Calculations on Sc2Rh4Pd2B (space group I4/mmm) with MACE-MPA-0 (machine-learned potential) (remark: without LO-TO splitting) yield a maximum zone-center phonon frequency (no LO-TO splitting) of 528 cm^-1. Calculations on Ga₃CuBa (space group I4mm) with PET-OMat-S (machine-learned potential) (remark: without LO-TO splitting) yield a maximum zone-center phonon frequency (no LO-TO splitting) of 163 cm^-1. With MACE-MPA-0 (machine-learned potential), we obtain for Ag5Cu (space group Pmmm) (remark: without LO-TO splitting) a maximum zone-center phonon frequency (no LO-TO splitting) of 156 cm^-1. With CHGNet 0.3.0 (machine-learned potential), we obtain for Mn₂La₃O₇ (space group I4/mmm) (remark: without LO-TO splitting) a maximum zone-center phonon frequency (no LO-TO splitting) of 630 cm^-1. With r²SCAN+U, we obtain for NiMgO₃ (space group R3̄) (remark: without LO-TO splitting) a maximum zone-center phonon frequency (no LO-TO splitting) of 692 cm^-1. With GGA-PBEsol, we obtain for Ga₂GeSe (space group I4̄2d) (remark: without LO-TO splitting) a maximum zone-center phonon frequency (no LO-TO splitting) of 289 cm^-1. With GGA-PBEsol, we obtain for TiVSi (space group P4/nmm) (-1% uniaxial strain along [100]) (remark: without LO-TO splitting) a maximum zone-center phonon frequency (no LO-TO splitting) of 413 cm^-1. In the lab, CdS (F-43m) shows a highest zone-centre phonon of 246 cm⁻¹ (film, 4.1 nm, 100 K, in situ resonant Raman). Calculations on zinc-blende cadmium sulfide (space group F4̄3m) (under uniaxial strain of +2.4% in the [111] direction, other dimensions fixed) with r²SCAN (remark: without LO-TO splitting) yield a maximum zone-center phonon frequency (no LO-TO splitting) of 218 cm^-1. Calculations on Ru₂LaAsP (space group I4mm) with GGA-PBEsol (remark: without LO-TO splitting) yield a maximum zone-center phonon frequency (no LO-TO splitting) of 356 cm^-1. With r²SCAN, we obtain for SrPtP₂O₈ (space group C2/m) (remark: without LO-TO splitting) a maximum zone-center phonon frequency (no LO-TO splitting) of 1208 cm^-1. With GGA-PBEsol, we obtain for AlHf₂Si₂ (space group Immm) (remark: without LO-TO splitting) a maximum zone-center phonon frequency (no LO-TO splitting) of 452 cm^-1. With EAM (force field), we obtain for CuAu₃ (space group I4/mmm) (biaxial ε∥ = -2.4%, (100) plane) (remark: without LO-TO splitting) a maximum zone-center phonon frequency (no LO-TO splitting) of 178 cm^-1. Calculations on Sn₄OF₆ (space group P2₁2₁2₁) with r²SCAN (remark: without LO-TO splitting) yield a maximum zone-center phonon frequency (no LO-TO splitting) of 617 cm^-1. Calculations on NbInBa₄O₈ (space group Cmmm) with r²SCAN (remark: without LO-TO splitting) yield a maximum zone-center phonon frequency (no LO-TO splitting) of 769 cm^-1. Calculations on ZrSrAs₂O₈ (space group C2/m) (under 8 GPa) with GGA-PBEsol (remark: without LO-TO splitting) yield a maximum zone-center phonon frequency (no LO-TO splitting) of 929 cm^-1. With r²SCAN, we obtain for Ga2GeTe (space group I-42d) (remark: without LO-TO splitting) a maximum zone-center phonon frequency (no LO-TO splitting) of 292 cm^-1. With r²SCAN, we obtain for MoWSiGe₃ (space group Cm) (+1% [100] uniaxial strain) (remark: without LO-TO splitting) a maximum zone-center phonon frequency (no LO-TO splitting) of 346 cm^-1. Calculations on V₃B₄ (space group Immm) with r²SCAN (remark: without LO-TO splitting) yield a maximum zone-center phonon frequency (no LO-TO splitting) of 910 cm^-1. Calculations on Sn₆STe₅ (space group P3̄m1) (biaxial ε∥ = -1.5%, (101̄0) plane) with GGA-PBEsol (remark: without LO-TO splitting) yield a maximum zone-center phonon frequency (no LO-TO splitting) of 187 cm^-1. With SevenNet-0 (machine-learned potential), we obtain for GeSi₁₁C₂ (space group R3m) (-1.6% [0001] uniaxial strain) (remark: without LO-TO splitting) a maximum zone-center phonon frequency (no LO-TO splitting) of 682 cm^-1. In experiments on TeO2 (P41212), the highest zone-centre phonon is 786 cm⁻¹ (at 85 K, by Raman scattering, on a single crystal). With r²SCAN, we obtain for TeO2 (space group C2) (-1.5% biaxial strain in the (100) plane) (remark: without LO-TO splitting) a maximum zone-center phonon frequency (no LO-TO splitting) of 790 cm^-1. Calculations on tetragonal yttrium dicarbide (space group I4/mmm) (under uniaxial strain of +2% in the [110] direction, other dimensions fixed) with r²SCAN (remark: without LO-TO splitting) yield a maximum zone-center phonon frequency (no LO-TO splitting) of 1680 cm^-1. Calculations on Pt₃ScMg₂ (space group P4/mmm) with r²SCAN (remark: without LO-TO splitting) yield a maximum zone-center phonon frequency (no LO-TO splitting) of 349 cm^-1. Calculations on ZnHg₃STe₃ (space group R3m) with GGA-PBEsol (remark: without LO-TO splitting) yield a maximum zone-center phonon frequency (no LO-TO splitting) of 269 cm^-1.